First-principles data

Cs2HfCl6 (Fm-3m) | r²SCAN+rVV10 | density 4.00 g/cm³ | energy above competing phases -76 meV/atom | cohesive energy 4.20 eV/atom [observed: density = 3.9 g/cm³ (single crystal)]
33R-SiC, +1.6% [0001] uniaxial strain, lateral dimensions fixed | Tersoff (force field) | energy relative to the unstrained cell 4.449 meV/atom | uniaxial stress, positive in tension 8.724 GPa
triclinic TcTiS₂Br₂ (P1̄, no. 2) | HSE06 | computed band gap 0.91 eV
tetragonal Ta₂Si (I4/mcm, no. 140), at a pressure of 16 GPa | WC | density of states within about 0.2 eV of the Fermi level 0.530 states/eV per atom
monoclinic OsLi₂O₅ (C2, no. 5) | HSE06 | computed least direct gap 3.08 eV
hexagonal Al₅IrY₃ (P6̄2m, no. 189) | r2SCAN | volume 20.5 Å³ per atom
orthorhombic ZnMgSSe (Pmm2, no. 25), +1.6% (010) biaxial strain | PET-OMat-S (machine-learned potential) | volume 23.9 Å³ per atom
YNi2Ir3 (P6/mmm) | r2SCAN | energy of formation -0.44 eV per atom
CuBr:Li (10% CuI, [Li] = 10^17.9 cm⁻³, growth temperature 200 °C, anion share 0.75) | VASP (PBEsol with hybrid band edges) | log10 of the holes per cm³ 15.98 | acceptor level 0.229 eV | log10 of the compensating charge per cm³ 18.67 | supersaturation -0.374 eV
stishovite (SiO2) (P42/mnm), +2% uniaxial strain along [110], other dimensions held | PBEsol+D3(BJ) | energy relative to the unstrained cell 6.028 meV/atom | uniaxial stress, positive in tension 11.94 GPa
orthorhombic NiTaP₂ (Pnma, no. 62) | r2SCAN | energy of formation -0.47 eV per atom
orthorhombic TiZrN (Pmn2₁, no. 31) | BLYP | density of states within about 0.2 eV of the Fermi level 0.555 states/eV per atom
CsBF4 (P4/nbm) | r2SCAN | computed least direct gap 8.33 eV
trigonal KCsH₂ (P3m1, no. 156) | r²SCAN+rVV10 | volume 31.0 Å³ per atom
triclinic KC₂O₃F₃ (P1, no. 1), element: O | r²SCAN, with a core hole | mean O 1s binding energy with a core hole 531.27 eV | range of the O 1s binding energies over the sites 2.79 eV
cubic ZnLiP (F4̄3m, no. 216) | r2SCAN | volume 15.5 Å³ per atom [observed: volume = 16.08 Å³/atom (diffraction)]
tetragonal Rh₂ThB₂C (I4/mmm, no. 139) | phonons alone in r²SCAN, at 300 K | mean free path of electrons at 300 K in r2SCAN 15.1 nm
cubic FeNaO₃ (Pm3̄m, no. 221) | r²SCAN+U | density 4.07 g/cm³ | states at Fermi level 0.29 per eV per atom
rhombohedral InBP₂ (R3m, no. 160) | PBEsol | elastic constant C33 242.6 GPa | elastic constant C44 41.30 GPa | Poisson's ratio (Hill average) 0.287 | Vickers hardness (empirical estimate) 6.447 GPa | longitudinal speed of sound in a polycrystal 5.730 km/s | transverse speed of sound in a polycrystal 3.129 km/s
rocksalt NbC (Fm3̄m, no. 225), +1.6% (001) biaxial strain | PBE+SOC | density of states within about 0.2 eV of the Fermi level 0.372 states/eV per atom | mean Fermi velocity 7.923 10⁵ m/s
hexagonal MoHfN₂ (P6̄m2, no. 187) | SevenNet-0 (machine-learned potential) | bulk modulus 426 GPa
cubic Mo₂NbZr (Fm3̄m, no. 225) | PBEsol | volume 17.0 Å³ per atom
rutile SnO₂, -1.6% (001) biaxial strain | rigid-ion Morse (force field) | volume 11.7 Å³ per atom [observed: unstrained SnO2 (P42/mnm): volume = 11.92 Å³/atom (diffraction)]
YPtI (R-3m) | r²SCAN+rVV10 | mean electron mass 0.99 electron masses
monoclinic FeMnNa₂O₄ (P2/c, no. 13) | r2SCAN (remark: the magnetic order is undecided) | net moment 0.00 μB per atom
tetragonal Ni₂Ag₃Li₂F₁₀ (I4/mmm, no. 139) | r²SCAN+U | computed least direct gap 0.47 eV
NbSiAs (P4/nmm), -2% biaxial strain in the (001) plane | PBEsol | lattice constant a 3.405 Å | lattice constant c 7.962 Å | density 7.048 g/cm³ | mean distance to the nearest neighbour 2.563 Å | shortest distance from As to its first shell of neighbours 2.642 Å | longest distance from As to its first shell of neighbours 2.976 Å [observed: unstrained NbSiAs (P4/nmm): a = 3.491, c = 7.899 Å]
rocksalt NaBr (Fm3̄m, no. 225), -1% (110) biaxial strain | r2SCAN | hole mass (harmonic mean over directions) 1.104 m_e | energy relative to the unstrained cell 0.784 meV/atom | mean in-plane stress, positive in tension -0.444 GPa
cubic WTi₃C₄ (Pm3̄m, no. 221) | r2SCAN | density 7.71 g/cm³ | cohesive energy 7.34 eV/atom | states at Fermi level 0.30 per eV per atom
B6O (R-3m) | PBEsol | volume 7.3 Å³ per atom [observed: volume = 7.34 Å³/atom (diffraction)]
wurtzite CdS (P63mc), at 4.5 GPa | PBEsol (remark: without LO-TO splitting) | top optical phonon 325 cm⁻¹ [observed: CdS (F-43m): highest zone-centre phonon = 246 cm⁻¹ (film, 4.1 nm, 100 K, in situ resonant Raman)]
spinel Ga₂CdO₄ (Fd3̄m, no. 227), -0.5% (001) biaxial strain | PBEsol | static permittivity 11.6